Simulation summary

crystal, symmetry, case, functional, result, lab value
AuCu, "Pmmn, orthorhombic", -, PET-OMAD-S (machine-learned potential), frequency of the lowest Γ-point optical mode (negative values denote imaginary frequencies) 73.54 1/cm; mean linear expansion coefficient α at 300 K 15.41 10⁻⁶/K; Grüneisen parameter at 300 K 2.527; Cp (300 K) 49.90 J/(mol K); standard entropy at 298.15 K 80.96 J/(mol K), "AuCu (phase not stated): heat capacity = 11.9 cal/(mol K) (298.15 K); Cu0.5Au0.5 (P4/mmm): standard entropy = 40.97 J/(mol K) (298.15 K, isothermal calorimetry); AuCu (ordered, face-centred tetragonal, P4/mmm): linear thermal expansion coefficient = 13.3 10⁻⁶/K (293 K)"
In4AlP5, I-4m2, -, GGA-PBEsol, frequency of the lowest Γ-point optical mode (negative values denote imaginary frequencies) 56.01 1/cm; mean linear expansion coefficient α at 300 K 3.443 10⁻⁶/K; Grüneisen parameter at 300 K 0.478; Cp (300 K) 223.0 J/(mol K); standard entropy at 298.15 K 308.2 J/(mol K), -
ordered AlP0.25As0.75, "P-4m2, tetragonal", -, r²SCAN, frequency of the lowest Γ-point optical mode (negative values denote imaginary frequencies) 90.27 1/cm; mean linear expansion coefficient α at 300 K 4.159 10⁻⁶/K; Grüneisen parameter at 300 K 0.619; Cp (300 K) 43.28 J/(mol K); standard entropy at 298.15 K 49.70 J/(mol K), -
WMoIrPt, "Pmmm, orthorhombic", -, PET-OMAD-S (machine-learned potential), frequency of the lowest Γ-point optical mode (negative values denote imaginary frequencies) 93.00 1/cm; mean linear expansion coefficient α at 300 K 6.624 10⁻⁶/K; Grüneisen parameter at 300 K 2.287; Cp (300 K) 96.76 J/(mol K); standard entropy at 298.15 K 140.16 J/(mol K), -
NbAl, P63/mmc, -, GGA-PBEsol, frequency of the lowest Γ-point optical mode (negative values denote imaginary frequencies) 99.62 1/cm; mean linear expansion coefficient α at 300 K 6.978 10⁻⁶/K; CTE perpendicular to c at 300 K 7.150 10⁻⁶/K; c-axis coefficient of thermal expansion (CTE) at 300 K 6.635 10⁻⁶/K; Grüneisen parameter at 300 K 1.359; Cp (300 K) 46.86 J/(mol K), -
ordered W0.75Mo0.25, "Pm-3n, cubic", -, PET-OMAD-S (machine-learned potential), frequency of the lowest Γ-point optical mode (negative values denote imaginary frequencies) 108.9 1/cm; mean linear expansion coefficient α at 300 K 4.824 10⁻⁶/K; Grüneisen parameter at 300 K 1.721; Cp (300 K) 23.77 J/(mol K); standard entropy at 298.15 K 33.13 J/(mol K), -
La2PbSnO6, "R-3, rhombohedral", -, GGA-PBEsol, frequency of the lowest Γ-point optical mode (negative values denote imaginary frequencies) 78.46 1/cm; ⟨ε_∞⟩ 5.204; mean linear expansion coefficient α at 300 K 2.806 10⁻⁶/K; Grüneisen parameter at 300 K 0.329; Cp (300 K) 213.4 J/(mol K); standard entropy at 298.15 K 273.4 J/(mol K), -
Bi2O2Se, "I4/mmm, tetragonal", at 10 GPa, GGA-PBEsol, frequency of the lowest Γ-point optical mode (negative values denote imaginary frequencies) 78.92 1/cm; mean linear expansion coefficient α at 300 K 8.947 10⁻⁶/K; CTE perpendicular to c at 300 K 8.639 10⁻⁶/K; c-axis coefficient of thermal expansion (CTE) at 300 K 9.562 10⁻⁶/K; Grüneisen parameter at 300 K 1.640; Cp (300 K) 111.00 J/(mol K), "Bi2O2Se (I4/mmm) at ambient pressure: linear thermal expansion coefficient = 28.2 10⁻⁶/K (along c, 298 to 398 K, X-ray diffraction)"
ordered Ga0.5Al0.5As0.75Sb0.25, "Cmm2, orthorhombic", -, PET-OMAD-S (machine-learned potential), frequency of the lowest Γ-point optical mode (negative values denote imaginary frequencies) 63.36 1/cm; mean linear expansion coefficient α at 300 K 4.194 10⁻⁶/K; Grüneisen parameter at 300 K 0.487; Cp (300 K) 45.90 J/(mol K); standard entropy at 298.15 K 64.80 J/(mol K), -
SrBaAgBi, "F-43m, cubic", -, r²SCAN, frequency of the lowest Γ-point optical mode (negative values denote imaginary frequencies) 52.66 1/cm; mean linear expansion coefficient α at 300 K 19.64 10⁻⁶/K; Grüneisen parameter at 300 K 1.581; Cp (300 K) 101.52 J/(mol K); standard entropy at 298.15 K 216.96 J/(mol K), -
Ta3Ru, P4/mmm, -, GGA-PBEsol, frequency of the lowest Γ-point optical mode (negative values denote imaginary frequencies) 117.1 1/cm; mean linear expansion coefficient α at 300 K 5.661 10⁻⁶/K; Grüneisen parameter at 300 K 1.707; Cp (300 K) 97.60 J/(mol K); standard entropy at 298.15 K 139.40 J/(mol K), -
Sc2PdAg, Fm-3m, -, r²SCAN, frequency of the lowest Γ-point optical mode (negative values denote imaginary frequencies) 65.76 1/cm; mean linear expansion coefficient α at 300 K 14.55 10⁻⁶/K; Grüneisen parameter at 300 K 2.130; Cp (300 K) 100.64 J/(mol K); standard entropy at 298.15 K 165.64 J/(mol K), -
ordered In0.2Ga0.2Al0.6Sb, "Imm2, orthorhombic", -, PET-OMAD-S (machine-learned potential), frequency of the lowest Γ-point optical mode (negative values denote imaginary frequencies) 39.83 1/cm; mean linear expansion coefficient α at 300 K 1.150 10⁻⁶/K; Grüneisen parameter at 300 K 0.129; Cp (300 K) 46.54 J/(mol K); standard entropy at 298.15 K 74.54 J/(mol K), -
ordered GaP0.6As0.4, "I-4m2, tetragonal", -, PET-OMAD-S (machine-learned potential), frequency of the lowest Γ-point optical mode (negative values denote imaginary frequencies) 61.37 1/cm; mean linear expansion coefficient α at 300 K 4.021 10⁻⁶/K; Grüneisen parameter at 300 K 0.493; Cp (300 K) 45.14 J/(mol K); standard entropy at 298.15 K 60.94 J/(mol K), -
Zr2PtPdSi2, "Pmn21, orthorhombic", -, GGA-PBEsol, frequency of the lowest Γ-point optical mode (negative values denote imaginary frequencies) 89.20 1/cm; mean linear expansion coefficient α at 300 K 7.662 10⁻⁶/K; Grüneisen parameter at 300 K 1.863; Cp (300 K) 136.80 J/(mol K); standard entropy at 298.15 K 168.84 J/(mol K), -
Hf4BN3, "Pm-3m, cubic", -, GGA-PBEsol, frequency of the lowest Γ-point optical mode (negative values denote imaginary frequencies) 150.4 1/cm; mean linear expansion coefficient α at 300 K 6.137 10⁻⁶/K; Grüneisen parameter at 300 K 1.750; Cp (300 K) 157.60 J/(mol K); standard entropy at 298.15 K 168.16 J/(mol K), -